Simulation summary

Pb3Zn2S2Se3 (R3m), lattice fixed to that of Pb3Sn2S2Se3 / LC-ωPBE / computed Eg (direct): 4.775 eV
Y2CSe (R-3m) / r2SCAN meta-GGA / D_calc: 5.52 g/cm³ / E_hull (compound itself excluded from the hull): -49 meV per atom / E_coh: 6.01 eV/atom
Ti2Pd3Ag (P4mm) / r2SCAN meta-GGA / real permittivity ε′ at 633 nm: 11 / imaginary part of the dielectric constant at a wavelength of 633 nm: 19
CaZrAs (P4/nmm) / r2SCAN meta-GGA / optical reflectivity R at 450 nm: 33 % / optical reflectivity R at 550 nm: 30 % / optical reflectivity R at 633 nm: 43 % / optical reflectivity R at 650 nm: 43 %
InGaS2 (I4/mcm) / r2SCAN + SOC (remark: The undoped crystal's own electrons and holes change the coefficient by 10 μV/K or more up to 10²⁰ per cm³ at 300 K, up to 10²⁰ at 600 K and up to 10²⁰ at 900 K, and the second set's often at heavier doping and lower temperature too. Those values, of which some even have their sign reversed, hang on the overlap, and on giving electrons and holes the same relaxation time. r2SCAN can close a real gap. HSE06 gives these bands no gap) / Sa (undoped, 300 K): 73 μV/K / Sa (undoped, 600 K): 93 μV/K / Sa (undoped, 900 K): 97 μV/K / undoped c-axis Seebeck coefficient at 300 K: -35 μV/K / undoped c-axis Seebeck coefficient at 600 K: -40 μV/K / undoped c-axis Seebeck coefficient at 900 K: -43 μV/K
Sr2CdTeO6 (P2_1/c) / r2SCAN + SOC / SOC-corrected r2SCAN band gap: 2.55 eV; vs experiment: band gap = 3.8 eV (powder, diffuse reflectance)
SrPtRuO6 (P312), at 300 K / r2SCAN meta-GGA / median heat-carrier MFP: 21 nm / median vg of heat-carrying phonons: 2.4 km s⁻¹ / thermal-conductivity-weighted median phonon lifetime: 9.5 ps
CaPtInSn (Cmc2_1) / r2SCAN meta-GGA / occupation n_5d per Pt atom: 9.1 / band center ε_5d − EF of occupied Pt states: -3.60 eV / occupation n_5s per In atom: 1.3 / band center ε_5s − EF of occupied In states: -5.88 eV / occupation n_5p per In atom: 2.4 / band center ε_5p − EF of occupied In states: -3.17 eV
VMnCoIr (Pmmm) / r2SCAN meta-GGA / zz component of the Co electric-field-gradient tensor in its principal axis system: 2.21 ×10²¹ V/m² / cobalt electric field gradient (EFG) asymmetry parameter: 0.32 / absolute value of eQV_zz/h at the cobalt nucleus: 22.5 MHz / frequency of the uppermost Co NQR line: 4.77 MHz
Mg2Ni3Ge (P6_3/mmc) / r2SCAN meta-GGA / absolute value of eQV_zz/h at the nickel nucleus: 9.32 MHz / frequency of the uppermost Ni NQR line: 5.03 MHz / zz component of the Ge electric-field-gradient tensor in its principal axis system: -9.05 ×10²¹ V/m² / germanium electric field gradient (EFG) asymmetry parameter: 0.00 / absolute value of eQV_zz/h at the germanium nucleus: 42.9 MHz / frequency of the uppermost Ge NQR line: 7.14 MHz
BaCu2GeSe4 (I222) / rev-vdW-DF2 (remark: without LO-TO splitting) / maximum zone-center phonon frequency (no LO-TO splitting): 274 cm⁻¹
ScPd6Al (P4/mmm) / r2SCAN meta-GGA / C11: 208 GPa / C12: 148 GPa / C13: 152 GPa / C33: 207 GPa / C44: 90.6 GPa / C66: 83.3 GPa
Cs3MnCl5 (I4/mcm) / r2SCAN+U+rVV10 / effective hole mass parallel to the ab plane: 4.9 mₑ / hole effective mass along c: 13 mₑ
Sc3MgCu8 (P3m1) / r2SCAN meta-GGA / occupation n_3d per Sc atom: 2.0 / band center ε_3d − EF of occupied Sc states: -2.04 eV / occupation n_3d per Cu atom: 9.7 / band center ε_3d − EF of occupied Cu states: -3.26 eV
MgHg3Te4 (Pmn2_1) / r2SCAN+rVV10 shifted to the HSE06 gap / RI (long-wavelength limit): 3.02 / electronic part of the relative permittivity (εel): 9.13 / index of refraction n for 589 nm light: 3.33 / zero-frequency electronic birefringence Δn(0): 0.013 / birefringence at 589 nm: 0.064 / direct absorption onset at α = 1 μm⁻¹: 0.89 eV
YbMgSn (P-62m) / r2SCAN + SOC (remark: The undoped crystal's own electrons and holes change the coefficient by 10 μV/K or more up to 10²¹ per cm³ at 300 K, up to 10²¹ at 600 K and up to 10²¹ at 900 K, and the second set's often at heavier doping and lower temperature too. Those values, of which some even have their sign reversed, hang on the overlap, and on giving electrons and holes the same relaxation time. r2SCAN can close a real gap; The holes are so heavy that they may hop rather than move in bands, which the calculation assumes) / relaxation-time-normalized electrical conductivity of the undoped crystal parallel to the a axis at 300 K: 19 ×10¹⁸ per Ω m s / relaxation-time-normalized electrical conductivity of the undoped crystal parallel to the a axis at 600 K: 49 ×10¹⁸ per Ω m s / relaxation-time-normalized electrical conductivity of the undoped crystal parallel to the a axis at 900 K: 75 ×10¹⁸ per Ω m s / relaxation-time-normalized electrical conductivity of the undoped crystal parallel to the c axis at 300 K: 35 ×10¹⁸ per Ω m s / relaxation-time-normalized electrical conductivity of the undoped crystal parallel to the c axis at 600 K: 100 ×10¹⁸ per Ω m s / relaxation-time-normalized electrical conductivity of the undoped crystal parallel to the c axis at 900 K: 150 ×10¹⁸ per Ω m s